Simulation summary

crystal  space group  system  measured  theory  remark  result
PdMnNiS4  No. 74  -  -  r2SCAN meta-GGA  -  Ni local moment -0.45 μ_B; Mn local moment 2.99 μ_B; Pd local moment -0.07 μ_B
ScAl3N4(010) (Cm) [wurtzite (11-20)] covered by LaZn(110) (Pm-3m)  -  -  -  r²SCAN+rVV10 with HSE06 band edges  this method failed a lab check: a barrier's change between two metals on one substrate  Schottky barrier Φn 1.93 eV; Schottky barrier Φp 3.11 eV
CuCe2RbS4  No. 63  -  -  r²SCAN+rVV10 shifted to the HSE06 gap  -  computed energy difference ΔE (absorption onset minus band gap) 0.40 eV; direct absorption onset at α = 10 μm⁻¹ 4.10 eV; 589 nm absorption coefficient due to k-conserving transitions 0.77 per μm; maximum theoretical PV efficiency for a 0.5-micrometer-thick absorber (direct absorption only) 14.2 %
Ir8YLa3  No. 160  -  -  r2SCAN meta-GGA  -  absorptive part of the interband relative permittivity at 0.5 eV 89; absorptive part of the interband relative permittivity at 0.75 eV 70; absorptive part of the interband relative permittivity at 1 eV 58; absorptive part of the interband relative permittivity at 1.25 eV 57; absorptive part of the interband relative permittivity at 1.5 eV 54; absorptive part of the interband relative permittivity at 2 eV 27
melt-quenched amorphous Ge12Se88  -  -  -  r²SCAN with HSE06's shift  a learned potential made the glass; this method failed a lab check: Tauc gap, between like materials  computed optical gap E_opt from Tauc extrapolation 1.639 eV
AlBa3Sb3  No. 64  -  -  the study of doping limits (r²SCAN, against HSE06's band edges)  -  n-type doping limit below the CBM -0.16 eV; EF − EV at the p-type doping limit -0.04 eV; larger of the n-type and p-type doping limits -0.04 eV
Ga4Zn3PtSr2  No. 115  -  -  r2SCAN meta-GGA  -  mean Bader charge on strontium atoms 1.38 e; mean Bader charge on platinum atoms -1.25 e; mean Bader charge on zinc atoms -0.25 e; mean Bader charge on gallium atoms -0.19 e
AlAg4Sc  No. 216  -  -  DFT-LDA  doubtful  near-Fermi-level density of states (DOS, window half-width ≈ 0.2 eV) 0.221 states/eV per atom
Gd2AuGe  Amm2  -  -  r2SCAN meta-GGA  -  mean Bader charge on gadolinium atoms 1.55 e; mean Bader charge on gold atoms -1.62 e; mean Bader charge on germanium atoms -1.47 e
Pt2YB  No. 180  -  -  r2SCAN meta-GGA  -  √⟨u_c²⟩ of Y at 298 K 0.077 Å; root-mean-square displacement of yttrium perpendicular to the c axis at 298 K 0.075 Å; √⟨u_c²⟩ of Pt at 298 K 0.077 Å; root-mean-square displacement of platinum perpendicular to the c axis at 298 K 0.078 Å; √⟨u_c²⟩ of B at 298 K 0.084 Å; root-mean-square displacement of boron perpendicular to the c axis at 298 K 0.084 Å
FeB-type zirconium monogermanide  -  -  -  r2SCAN meta-GGA  -  ħΩ_p 2.4 eV; rms Fermi velocity 0.49 ×10⁶ m/s; total DOS at the Fermi level (both spins) 0.17 per eV per atom; electron-phonon interaction constant λel-ph 0.13; transport e-ph coupling strength (λtr) 0.13; energy below which phonons contribute 50% of the transport coupling constant λtr 19 meV
ThK5F9  No. 36  (011) surface  -  r²SCAN+rVV10  -  surface energy per unit area 0.5 J/m^2
PdNiLa2  No. 11  -  -  r2SCAN meta-GGA  -  unscreened plasma frequency 4.30 eV; Fermi-surface rms average of vF 4.80 ×10⁵ m/s; product of resistivity and mean free path 13.4 ×10⁻¹⁶ Ω m²; lowest Drude plasma frequency 3.70 eV; largest principal value of ωp 5.02 eV; ρλ product along the best axis 9.86 ×10⁻¹⁶ Ω m²
Sr5TlI5  No. 12  -  -  r²SCAN+rVV10  -  energy above hull (E_hull) 1 meV atom⁻¹; atomisation energy per atom 3.20 eV per atom; density 4.50 g/cc; formation enthalpy with spin-orbit coupling -1.444 eV per atom
LuBiO3  Pnma  Ni on Lu's site, in the growth that favours it most  -  r²SCAN with HSE06 band edges  -  formation energy (charge -3, Fermi level at VBM) 7.88 eV
ZnNi4Fe  No. 12  -  -  HSE06 hybrid DFT  -  computed band-gap energy 0.0 eV
SnZnAsP  No. 9  119Sn Mössbauer spectrum  -  r2SCAN meta-GGA  -  Sn Mössbauer isomer shift with respect to CaSnO3 or SnO2 1.73 mm/s; quadrupole splitting (QS) at the Sn site -0.04 mm/s; EFG tensor eigenvalue Vzz for Sn 0.47 ×10²¹ V/m²; Sn quadrupolar asymmetry parameter ηQ 0.30
TlKH2I4  No. 97  -  -  DFT (PBEsol)  -  bulk modulus B 13 GPa
ZnAu2Pd2  No. 12  -  -  r2SCAN meta-GGA  -  E_f -0.3 eV per atom
SnHfSe4  No. 65  -  -  TM  -  volume 26 Å^3/atom
RhPrGe3  No. 107  -  -  r2SCAN meta-GGA  -  superconducting critical temperature Tc at μ* = 0.10 without 4f magnetic moments 0.88 K; superconducting critical temperature Tc at μ* = 0.16 without 4f magnetic moments 0.16 K
silicon nitride (10-10) (P63/m)/barium titanate (010) (Amm2) stack  -  -  -  r²SCAN+rVV10  -  work of separation W_sep 1.61 J/m^2; minimum interfacial distance 1.63 Å; potential step due to the interface dipole 1.16 eV
Ta3CaS6  No. 193  -  -  r2SCAN meta-GGA  -  optical absorption per unit volume of a small spherical particle in water between 400 and 700 nm 5.7 μm²/μm³; optical absorption per unit volume of a small spherical particle in water between 700 and 1350 nm 0.52 μm²/μm³
CrO3 (chromium(VI) oxide)  No. 62  -  CrO3 (Ama2): volume 14.71 Å³/atom (diffraction)  r²SCAN+rVV10  -  volume 14 Å^3/atom
nickel monoaluminide (110) (Pm-3m)/tungsten disulfide (0001) (P63/mmc) stack  -  -  -  r²SCAN+rVV10  this method failed a lab check: work of separation  work of separation W_sep 0.27 J/m^2
Ca6STeSe4  C2/m  -  -  r2SCAN meta-GGA  without LO-TO splitting  top zone-centre optical mode 256 cm^-1
ordered Sr2.5Ca0.5Sb2  No. 12  121Sb Mössbauer spectrum  -  r²SCAN+rVV10  -  average isomer shift relative to InSb 1.33 mm/s
Ba5B4TeO14  No. 128  -  -  HSE06 hybrid DFT  -  computed band-gap energy 4.7 eV
Fe2Mn3Si3  No. 193  (0001) surface, outermost layer half a layer of Fe, subsurface Mn3Si3  -  r2SCAN meta-GGA  -  local moment on the iron atoms nearest the surface 2.40 μ_B; local moment on the manganese atoms nearest the surface 3.33 μ_B
AuAgMg6  No. 187  -  -  r2SCAN meta-GGA  -  ħω_p (intraband, unscreened) 7.00 eV; smallest principal Drude plasma energy ħω_p 6.92 eV; ħω of the lowest plasmon 10.86 eV; plasmonic quality factor −ε1/ε2 at 633 nm 1.9; total solar absorptance of an opaque surface 19 %; luminous transmittance T_lum for a 10 nm thin film 28 %
CrGa2Te4  No. 164  -  -  r²SCAN+rVV10  -  EFG tensor eigenvalue Vzz for Ga -2.99 ×10²¹ V/m²; Ga quadrupolar asymmetry parameter ηQ 0.00; magnitude of the Ga quadrupole coupling constant 12.4 MHz; maximum gallium nuclear quadrupole resonance (NQR) frequency 6.19 MHz; EFG tensor eigenvalue Vzz for Cr 0.34 ×10²¹ V/m²; Cr quadrupolar asymmetry parameter ηQ 0.00
Zn4Co2La3  No. 12  -  -  r2SCAN meta-GGA  -  ρλ along the worst axis 36.3 ×10⁻¹⁶ Ω m²